Computed values

Measurements on NaCrTe2 (P-3m1) find a saturation moment per atom of 0.65 μB (single crystal, in a saturating field, 2 K, SQUID magnetometry). HSE gives NaCrTe2 in R-3m a net spin moment of 0.75 μB/atom.
PBEsol+SOC gives NiFe3O6 in Cmmm a net spin moment of 0.43 μB/atom.
r²SCAN gives Pd3Pt2Ni3 in R3m a net spin moment of 0.54 μB/atom.
r²SCAN predicts that Ni2Pt in C2/m has a net spin moment of 0.66 μB/atom.
r²SCAN predicts that Th3Tl5 in Cmcm has a net spin moment of 0.00 μB/atom.
HSEsol gives BaHf2SnS6 in Pmn21 a net spin moment of 0.00 μB/atom.
r²SCAN predicts that Th2Mo2C3 in C2/m has a net spin moment of 0.00 μB/atom.
DFT-LDA predicts that IrCo4 in C2/m has a net spin moment of 0.99 μB/atom.
r²SCAN predicts that Ni6Rh3Sb7Te5 in P31m has a net spin moment of 0.00 μB/atom.
GGA-PBEsol predicts that a (110) slab of ZrMoO4 in I41/amd (7.0 Å film) (remark: doubtful: two programs disagree under PBEsol) has a net spin moment of 0.33 μB/atom.
r²SCAN+U gives CuV6O15 in P-1 a net spin moment of 0.00 μB/atom.
GGA-PBE gives KEuPSe4 in P21/m (remark: in its own antiferromagnetic order) a net spin moment of 0.00 μB/atom.
r²SCAN+rVV10 predicts that La5Sn2P2 in Cmce has a net spin moment of 0.00 μB/atom.
HSE predicts that MgCdGe2P4 in P2221 has a net spin moment of 0.00 μB/atom.
HISS gives MnCoF6 in R-3 a net spin moment of 0.00 μB/atom.
r²SCAN predicts that TiBe2 in Fd-3m has a net spin moment of 0.42 μB/atom.
r²SCAN+rVV10 predicts that Mg2Sb3I in C2/c has a net spin moment of 0.00 μB/atom.
r²SCAN+rVV10 predicts that AuSbF2 in C2/m has a net spin moment of 0.00 μB/atom.
HSEsol gives zinc-blende GeC a net spin moment of 0.00 μB/atom.
r²SCAN gives Ti4Ru3Cu3 in Pnma a net spin moment of 0.00 μB/atom.
optPBE-vdW gives Pd2Co3In3 in P-62m a net spin moment of 0.52 μB/atom.
r²SCAN gives MnPt8Ga2 in C2/m a net spin moment of 0.00 μB/atom.
r²SCAN predicts that LaEuAu2 in P21/m has a net spin moment of 0.00 μB/atom.
GGA-PBEsol predicts that MnGa4 in Im-3m (+3% shear strain between [110] and [001]) (remark: not the ground state) has a net spin moment of 0.11 μB/atom.